Computed values

With r2SCAN, we obtain for BaPtF [R-3m] (at 300 K) a median mean free path of heat-carrying phonons of 38 nm, a median phonon group velocity (heat-carrying modes) of 1.8 km/s and a thermal-conductivity-weighted median phonon lifetime of 22 ps.
Calculations on Li₂TaNbO₆ [R3, No. 146] with r2SCAN yield an electron occupation of the 5d subshell per tantalum atom of 2.3, an occupied Ta 5d band centre relative to the VBM of -3.33 eV, an electron occupation of the 4d subshell per niobium atom of 2.5, an occupied Nb 4d band centre relative to the VBM of -3.40 eV, an electron occupation of the 2p subshell per oxygen atom of 5.0 and an occupied O 2p band centre relative to the VBM of -1.92 eV.
With r2SCAN, we obtain for La₃Au₄Zn₂ [C2/m, No. 12] a colour parameter L* of 82, a CIELAB red-green coordinate a* of 5, a CIE b* of 12 and a C* (CIELAB color) of 13.
Calculations on a (112̄0) slab of SrLa₂P [R3m, No. 160] (film 8.1 angstroms in thickness) with r2SCAN+rVV10+SOC (remark: doubtful: it includes the strain energy of another functional's geometry) yield an E_surf of 0.82 J m⁻².
Calculations on a substitutional nitrogen impurity at the oxygen site in double perovskite Sr₂YSbO₆ (lattice site 4e (0.27, 0.7, 0.04), growth environment where the defect forms most readily) with r2SCAN with HSE06 band edges yield an E_form at the VBM (q = +1) of 1.59 eV, an E_form at the VBM (q = 0) of 3.11 eV and an E_form at the VBM (q = -1) of 5.63 eV.
With r2SCAN, we obtain for TiTcRhSn [F4̄3m, No. 216] an electron occupation of the 3d subshell per titanium atom of 2.7, an E_F-referenced center of mass of the occupied Ti 3d partial DOS of -2.75 eV, an electron occupation of the 4d subshell per technetium atom of 6.5, an E_F-referenced center of mass of the occupied Tc 4d partial DOS of -2.39 eV, an electron occupation of the 4d subshell per rhodium atom of 8.4 and an E_F-referenced center of mass of the occupied Rh 4d partial DOS of -3.63 eV.
Calculations on Hf₃Ag₂In₃ [Immm, No. 71] with r2SCAN yield an unscreened Drude plasma energy of 3.62 eV, a minimum unscreened plasma energy over polarizations of 2.74 eV, a lowest-energy plasmon of 12.62 eV, a solar-weighted absorptance of an optically thick sample of 44 %, a T_lum (film thickness 10 nm) of 21 % and a spectral width of the hyperbolic regime of 0.00 eV.
Calculations on C₂₀H₈F₂Mn₂O₈S₂ [P1̄, No. 2] with r2SCAN (remark: doubtful: it includes the strain energy of another functional's geometry) yield a ΔE_f of -0.47 eV/atom.
Calculations on Cr4GaC2As [P-6m2] with r2SCAN yield a shear modulus of 89.5 GPa, a Young's modulus of 223 GPa, a Poisson ratio of 0.25, a mass density of 6.54 g/cc, a bulk modulus −V(∂P/∂V) of 148 GPa and an elastic anisotropy index Aᵁ of 0.10.
Calculations on a (131) slab of Mo₃Ge₂Si₄ [Fmmm, No. 69] with r2SCAN yield an E_surf of 2.05 J m⁻².
Calculations on V₂MnB₂ [P4/mbm, No. 127] with r2SCAN yield a shear modulus of 233 GPa and a Young's modulus of 553 GPa.
With r2SCAN+U+rVV10, we obtain for NiMnI4 [R-3m] a slope of E_g versus pressure of -11.9 meV/GPa, a calculated band gap volume deformation potential of 0.23 eV, a calculated V(∂E_g^dir/∂V) of -0.21 eV, a relative change in magnetic moment per unit volumetric strain, (dM/M)/(dV/V) of 0.04 and a bulk modulus −V(∂P/∂V) of 18.9 GPa.
Calculations on Sr3TeO6 [P21/c] with r2SCAN yield a shear modulus of 54.0 GPa, a Young's modulus of 140 GPa, a Poisson ratio of 0.29, a mass density of 5.42 g/cc, a bulk modulus −V(∂P/∂V) of 113 GPa and an elastic anisotropy index Aᵁ of 0.46.
With r2SCAN, we obtain for a neutral sulfur monovacancy (4-fold site) in NaCdSbS₃ [C2/c, No. 15] (calculated in a cell of 24 atoms) (remark: doubtful: the result may have an error that comes from the set-up or the analysis) an average displacement of first-nearest-neighbor atoms away from the defect site of -0.451 Å.
With r2SCAN, we obtain for TiCo₂Ni [P4/mmm, No. 123] a shear modulus of 99.2 GPa, a Young's modulus of 254 GPa, a Poisson ratio of 0.28, a mass density of 8.06 g/cc, a bulk modulus −V(∂P/∂V) of 189 GPa and an elastic anisotropy index Aᵁ of 0.84.
With r2SCAN, we obtain for palladium monosilicide [P2₁3, No. 198] a volume of 14.2 Å^3/atom. As measured, PdSi (Pnma) has a volume of 14.65 Å³/atom (diffraction).